Computed values

La2AgIn [Fm-3m]; r2SCAN; nearest-neighbour La–Ag distance: 3.38 Å; nearest-neighbour La–In distance: 3.38 Å
Al4(P2S6)3 [C2]; HSE06; theoretical energy gap: 3.21 eV
erniggliite (Tl$_2$SnAs$_2$S$_6$); HSE06; theoretical direct band gap: 1.80 eV; theoretical band gap with SOC: 1.65 eV; theoretical direct gap E$_g$,dir with spin-orbit coupling included: 1.78 eV; vs measured: band gap 1.68 eV (powder, diffuse reflectance)
ZrNi5P2 [Immm]; r2SCAN; heat of formation: -0.68 eV per atom
tetragonal SrIrAl$_6$ [P4/mmm, tetragonal]; r2SCAN; bulk modulus B$_0$: 84 GPa
monoclinic ordered Sc$_3$PTe$_{0.5}$Se$_{1.5}$ [C2/m, monoclinic]; r2SCAN; real part ε$_1$ of the complex permittivity for 633 nm light: 2.4; absorptive part ε$_2$ of the complex permittivity for 633 nm light: 4.2
tetragonal HfNiRu$_2$B [P4/mmm, tetragonal]; r2SCAN; shear modulus: 125 GPa; Young's modulus of elasticity: 321 GPa; transverse contraction ratio: 0.28; theoretical density: 11.5 g/cc; bulk modulus −V(∂P/∂V): 240 GPa; elastic anisotropy (universal index): 0.28
2H-molybdenum sulfide selenide, 300 K; r2SCAN+rVV10; median mean free path of heat carriers: 140 nm; median v$_g$ of heat-carrying phonons: 3.1 km/s; median relaxation time of heat-carrying phonons: 35 ps
monoclinic Ba$_{16}$Pt$_3$Au$_5$ [Cm, monoclinic]; r2SCAN; heat of formation: -0.63 eV per atom
tetragonal MgRh$_2$IrC [P4/mmm, tetragonal]; r2SCAN; elastic stiffness constant C$_{11}$: 400 GPa; elastic stiffness constant C$_{12}$: 123 GPa; elastic stiffness constant C$_{13}$: 139 GPa; elastic stiffness constant C$_{33}$: 497 GPa; elastic stiffness constant C$_{44}$: 99.9 GPa; elastic stiffness constant C$_{66}$: 71.2 GPa
monoclinic Zr$_2$Al$_3$Si$_2$ [C2/m, monoclinic]; r2SCAN; real part ε$_1$ of the complex permittivity for 633 nm light: 4.2; absorptive part ε$_2$ of the complex permittivity for 633 nm light: 21
tetragonal CoRh$_3$Ga$_2$ [P4/mmm, tetragonal]; r2SCAN + spin-orbit coupling; spin contribution to the magnetization: 0.45 T